| compound | symmetry | system | method | result | lab value |
|---|---|---|---|---|---|
| yttrium scandate (YScO3) | No. 73 | - | r2SCAN | C$_{V}$ at 50 K 8.5 J/(mol K); C$_{V}$ at 100 K 34.0 J/(mol K); C$_{V}$ at 200 K 77.0 J/(mol K); C$_{V}$ at 298 K 98.0 J/(mol K); C$_{V}$ at 600 K 117.0 J/(mol K); C$_{V}$ at 1000 K 122.0 J/(mol K) | - |
| Ti$_{8}$GeBi$_{2}$ | No. 12 | - | r2SCAN | hull distance 80 meV per atom; cohesive energy E$_{c}$ 4.42 eV/atom; density of states at the Fermi energy 0.65 per eV per atom; γ$_{band}$ 16.9 mJ/(mol K²); mass per unit volume 7.28 g/cm3; formation energy with SOC -0.217 eV/atom | - |
| CrMoIr8 | P4/m | - | PBEsol+DMFT | electronic specific-heat coefficient γ 32.97 mJ/(mol K²) | - |
| V2Ni8AlGa | P-1 | - | PBEsol+DMFT | electronic specific-heat coefficient γ 26.89 mJ/(mol K²) | - |
| In$_{2}$Ga$_{2}$TiN$_{5}$ | No. 160 | - | PBEsol+DMFT | electronic specific-heat coefficient γ 21.63 mJ/(mol K²) | - |
| Ba$_{5}$PdAu$_{2}$N | No. 36 | - | r2SCAN | hull distance 64 meV per atom; cohesive energy E$_{c}$ 3.50 eV/atom; density of states at the Fermi energy 0.60 per eV per atom; γ$_{band}$ 12.78 mJ/(mol K²); mass per unit volume 6.54 g/cm3; formation energy with SOC -0.609 eV/atom | - |
| SnS2O6F2 | P21/c | - | r2SCAN+rVV10 | C$_{V}$ at 50 K 62 J/(mol K); C$_{V}$ at 100 K 103 J/(mol K); C$_{V}$ at 200 K 152 J/(mol K); C$_{V}$ at 298 K 185 J/(mol K); C$_{V}$ at 600 K 236 J/(mol K); C$_{V}$ at 1000 K 258 J/(mol K) | - |
| Hf2VS2Se4 | Cm | - | PBEsol+DMFT | electronic specific-heat coefficient γ 32.787 mJ/(mol K²) | - |
| (1 1 0)-oriented NbVFe$_{2}$ surface | No. 123 | 3.9-Å-thick slab | PBEsol+DMFT | electronic specific-heat coefficient γ 27.212 mJ/(mol K²) | - |
| niobium monoxide (NbO) | No. 221 | - | r2SCAN | equilibrium volume at 300 K 12.60 Å³/atom; crystal density (300 K) 7.17 g/cm3; static bulk modulus B$_{0}$ 258 GPa; bulk modulus at 0 K 253 GPa; bulk modulus at 300 K 251 GPa; Cp at 300 K 41.0 J/(mol K) | volume 12.44 Å³/atom (diffraction), density 7.26 g/cm³ (293 K), heat capacity 9.86 cal/(mol K) (298 K) |
| MgHg3Te4 | P-43m | - | PBEsol | softest optical mode frequency at q = 0 (negative if unstable) 18.85 1/cm; mean linear thermal expansivity at 300 K 4.584 ppm/K; Grüneisen coefficient at a temperature of 300 K 0.470; Cp (300 K) 194.40 J/(mol K); entropy at 298.15 K 397.60 J/(mol K) | - |
| Pd$_{5}$Al with Fe substituted for 2 of the 20 Pd atoms | - | - | r2SCAN | (V$_{compound}$ − V$_{elements}$)/V$_{elements}$ -2.21 %; heat of formation -0.457 eV/atom | - |
| VMo$_{15}$ | No. 65 | - | r2SCAN | hull distance 0.0 meV per atom; cohesive energy E$_{c}$ 5.60 eV/atom; density of states at the Fermi energy 0.50 per eV per atom; γ$_{band}$ 18.7 mJ/(mol K²); mass per unit volume 9.99 g/cm3 | - |
| Sr$_{2}$YbReO$_{6}$ | No. 225 | - | r2SCAN | hull distance 42 meV per atom; cohesive energy E$_{c}$ 5.81 eV/atom; density of states at the Fermi energy 0.51 per eV per atom; γ$_{band}$ 12.1 mJ/(mol K²); mass per unit volume 7.56 g/cm3 | - |
| Sr$_{8}$IrAg$_{2}$ | No. 12 | - | r2SCAN+rVV10 | hull distance 72 meV per atom; cohesive energy E$_{c}$ 2.79 eV/atom; density of states at the Fermi energy 0.57 per eV per atom; γ$_{band}$ 14.6 mJ/(mol K²); mass per unit volume 3.87 g/cm3; formation energy with SOC -0.092 eV/atom | - |
| La$_{6}$IrGa$_{2}$ | No. 38 | - | r2SCAN | hull distance 29 meV per atom; cohesive energy E$_{c}$ 4.58 eV/atom; density of states at the Fermi energy 0.75 per eV per atom; γ$_{band}$ 15.93 mJ/(mol K²); mass per unit volume 7.33 g/cm3; formation energy with SOC -0.535 eV/atom | - |